{"compound": "orthorhombic V₂Fe₃Pt₃", "space_group": "Pmmm, no. 47", "method": "PBEsol+DMFT", "linear specific heat coefficient γ [mJ/(mol K²)]": 57.912}
{"compound": "cubic MgTi₂O₄", "space_group": "Fd-3m, no. 227", "system": "biaxially strained by +2% in the (110) plane", "method": "PBEsol+DMFT", "linear specific heat coefficient γ [mJ/(mol K²)]": 24.080}
{"compound": "orthorhombic RhCoCuAl₃(010) slab", "space_group": "Amm2, no. 38", "system": "6.2 Å thick", "method": "PBEsol+DMFT", "linear specific heat coefficient γ [mJ/(mol K²)]": 8.076}
{"compound": "hexagonal VB₂", "system": "+1.5% shear deformation between [0001] and [1-100]", "method": "PBEsol+DMFT", "linear specific heat coefficient γ [mJ/(mol K²)]": 3.555, "experiment": "VB2 (P6/mmm): Sommerfeld coefficient = 3.99 mJ/(mol K²) (from the heat capacity, on a strongly textured, nearly single-crystalline sample)"}
{"compound": "MoIr2Ga", "space_group": "P4/mmm", "method": "PBEsol+DMFT", "linear specific heat coefficient γ [mJ/(mol K²)]": 4.308}
{"compound": "orthorhombic YNiMn", "space_group": "Pmma, no. 51", "method": "PBEsol+DMFT", "linear specific heat coefficient γ [mJ/(mol K²)]": 17.856}
{"compound": "TiRu2CN2", "space_group": "Cm", "system": "on the lattice of TiMo2CN2", "method": "PBEsol+DMFT", "linear specific heat coefficient γ [mJ/(mol K²)]": 10.644}
{"compound": "orthorhombic HfCoCuAl", "space_group": "Pmm2, no. 25", "system": "in the TiCoCuAl lattice", "method": "PBEsol+DMFT", "linear specific heat coefficient γ [mJ/(mol K²)]": 6.932}
{"compound": "tetragonal Ti₃FeCo₂", "space_group": "P4/mmm, no. 123", "method": "PBEsol+DMFT", "linear specific heat coefficient γ [mJ/(mol K²)]": 27.828}
{"compound": "fct CoPt", "method": "PBEsol+DMFT", "linear specific heat coefficient γ [mJ/(mol K²)]": 35.76}
{"compound": "cubic VReFe₄", "space_group": "F-43m, no. 216", "system": "+2% biaxial strain parallel to (001), zero out-of-plane strain", "method": "PBEsol+DMFT", "linear specific heat coefficient γ [mJ/(mol K²)]": 62.04}
{"compound": "tetragonal Co₄Ga", "space_group": "I4/m, no. 87", "system": "-3.6% biaxial strain parallel to (001), zero out-of-plane strain", "method": "PBEsol+DMFT", "linear specific heat coefficient γ [mJ/(mol K²)]": 39.705}
{"compound": "orthorhombic NbAu₂", "space_group": "Immm, no. 71", "method": "PBEsol+DMFT", "linear specific heat coefficient γ [mJ/(mol K²)]": 4.197}
{"compound": "cubic Ni₃Ag₅Au₄In₄", "space_group": "P-43m, no. 215", "method": "PBEsol+DMFT", "linear specific heat coefficient γ [mJ/(mol K²)]": 18.70}
{"compound": "trigonal Hf₂NbC₃", "space_group": "P-3m1, no. 164", "system": "uniaxial strain ∥ [0001]: -0.8%", "method": "PBEsol+DMFT", "linear specific heat coefficient γ [mJ/(mol K²)]": 3.936}
{"compound": "orthorhombic Ni₃Co₃Ga₂", "space_group": "Pmmm, no. 47", "system": "biaxially strained by +1.2% in the (001) plane", "method": "PBEsol+DMFT", "linear specific heat coefficient γ [mJ/(mol K²)]": 98.72}
{"compound": "hexagonal ReVS₂Se₂", "space_group": "P-6m2, no. 187", "method": "PBEsol+DMFT", "linear specific heat coefficient γ [mJ/(mol K²)]": 12.660}
{"compound": "orthorhombic Ti₂WAl₃", "space_group": "Cmmm, no. 65", "method": "PBEsol+DMFT", "linear specific heat coefficient γ [mJ/(mol K²)]": 13.404}
{"compound": "monoclinic WMoN", "space_group": "C2/m, no. 12", "method": "PBEsol+DMFT", "linear specific heat coefficient γ [mJ/(mol K²)]": 4.479}
{"compound": "tetragonal CaRuAsF(100) slab", "space_group": "P4/nmm, no. 129", "system": "12.1 Å thick", "method": "PBEsol+DMFT", "linear specific heat coefficient γ [mJ/(mol K²)]": 4.192}
{"compound": "Mo6SnPb", "space_group": "Pm-3", "method": "PBEsol+DMFT", "linear specific heat coefficient γ [mJ/(mol K²)]": 11.904}
{"compound": "monoclinic PtCo₂Ir₂Al₅", "space_group": "Cm, no. 8", "method": "PBEsol+DMFT", "remark": "doubtful: the cells may differ in a second way, such as a distortion that only some of them made, so their differences needn't come from the stated change", "linear specific heat coefficient γ [mJ/(mol K²)]": 8.06}
{"compound": "BaCaTaNbO6", "space_group": "F-43m", "system": "+2% uniaxial strain along [001]", "method": "PBEsol+DMFT", "linear specific heat coefficient γ [mJ/(mol K²)]": 8.94}
{"compound": "tetragonal FeCo₂Al₄", "space_group": "I4/mmm, no. 139", "method": "PBEsol+DMFT", "linear specific heat coefficient γ [mJ/(mol K²)]": 16.478}